Calculated properties

When M-YTaO₄ is calculated with r2SCAN shifted to the HSE06 gap, the n(0) is 2.03, the electronic part of the relative permittivity (ε_el) is 4.14, the n at 589 nm is 2.07, the long-wavelength refractive-index anisotropy is 0.090, the birefringence at 589 nm is 0.097 and the V-number is 43.
We ran a hybrid's calculation of manganese's light (HSE06 ΔSCF on r2SCAN+U's structure, scaled to measurement) on shirokshinite (KNaMg₂Si₄O₁₀F₂) and found that its Mn²⁺ photoluminescence (PL) energy is 1.78 eV.
We ran r2SCAN+rVV10 on C₁₁H₁₀Cl₂N₂O₄ (P1̄) and found that its m_e* is 5.50 m_0.
We ran r2SCAN meta-GGA on Hf₂TiCo₂Pd₂As₄ (Pm) and found that its NN Co–As separation is 2.30 Å, its NN Pd–As separation is 2.49 Å, its NN Ti–As separation is 2.54 Å and its NN Hf–As separation is 2.70 Å.
We ran r2SCAN meta-GGA on Tl₂Au₄S₃ (Pmmn) and found that its NN Au–S separation is 2.32 Å and its NN Tl–S separation is 2.96 Å.
We ran r2SCAN with HSE06 band edges on P replacing Si (P_Si) in 9R-BaSiO₃ (3b site (0, 0, 0.5), under growth conditions most favorable to the defect) and found that its defect formation energy ΔH_D,q (q = +1, E_F = E_V) is -1.44 eV and its defect formation energy ΔH_D,q (q = -1, E_F = E_V) is 7.39 eV.
We ran r2SCAN meta-GGA on Pd₂AgAu (I4/mmm) and found that its intensity reflection coefficient at 450 nm is 50 %, its intensity reflection coefficient at 550 nm is 57 %, its intensity reflection coefficient at 633 nm is 59 % and its intensity reflection coefficient at 650 nm is 60 %.
When Mg₂Zn₂CdSe₄Te (Cm) (R3m ordering, 40% unlike pairs) is calculated with r2SCAN meta-GGA, the energy relative to the Cm ordering with 47% unlike pairs is 5.957 meV atom⁻¹.